Simulation summary

tetragonal ZrCuGeP (P4/nmm, No. 129) | r2SCAN | interband part of Im ε(ω) at a photon energy of 3 eV 17 | interband part of Im ε(ω) at a photon energy of 5 eV 11
orthorhombic Cs2Al2Si3O10 (Fdd2, No. 43) | r2SCAN | wavenumber of the highest-lying longitudinal polar phonon 1128 cm^-1
BaNb2N4 (Cc) | r2SCAN (remark: signs depend on the cell's orientation) | piezoelectric tensor component e11 0.36 C/m² | piezoelectric tensor component e12 -0.76 C/m² | piezoelectric tensor component e13 -0.24 C/m² | piezoelectric tensor component e15 -0.09 C/m² | piezoelectric tensor component e24 -0.40 C/m² | piezoelectric tensor component e26 -0.73 C/m²
tetragonal CuFe2GaTe4(102) slab (I-42m, No. 121) | r2SCAN+rVV10 | specific surface energy 0.53 J/m^2
orthorhombic Ba4AuN (Cmcm, No. 63) | r2SCAN (remark: metallic, and in good metals electrons carry most of the heat) | Pugh's ratio B/G 2.26 | speed of longitudinal sound waves 2.17 km/s | transverse acoustic velocity 1.15 km/s | Debye sound velocity vD 1.28 km/s | TD 110 K | amorphous limit of the lattice thermal conductivity 0.21 W/(m·K)
Ti6MoAl5 (Cmmm) | r2SCAN | E_f -0.37 eV/atom
columbite-type magnesium metavanadate, Va_Mg defect | r2SCAN with HSE06 band edges | ZPL energy for electron capture by the +2 charge state 2.13 eV | classical NMP barrier (e⁻ capture, initial charge state +2) 0.10 eV
orthorhombic Cd3MnO4 (Cmmm, No. 65) | r2SCAN+U, harmonic | O-projected average phonon frequency ω_avg (r²SCAN+U) 321 cm^-1
RbK2NaBr4 (P2/m), +1.5% biaxial strain in the (001) plane | MACE-MPA-0 (machine-learned potential) | mean atomic volume 37.1 A^3/atom
SiSeS (Cmmm), P on Si's site | r2SCAN+rVV10 with HSE06 band edges | number of unpaired electrons in the +1 charge state 0.00 | number of unpaired electrons in the 0 charge state 1 | number of unpaired electrons in the -1 charge state 0.00
body-centered cubic aluminum | SCAN | mean atomic volume 16.7 A^3/atom [measured: Al (Fm-3m): volume 16.41 Å³/atom (diffraction)]
amorphous 47.1La2O3·44.1HfO2·8.8ZrO2 | r2SCAN+rVV10 (remark: a learned potential made the glass) | average Z*(Hf) 4.81 e | average Z*(La) 4.16 e | average Z*(O) -2.62 e | average Z*(Zr) 4.85 e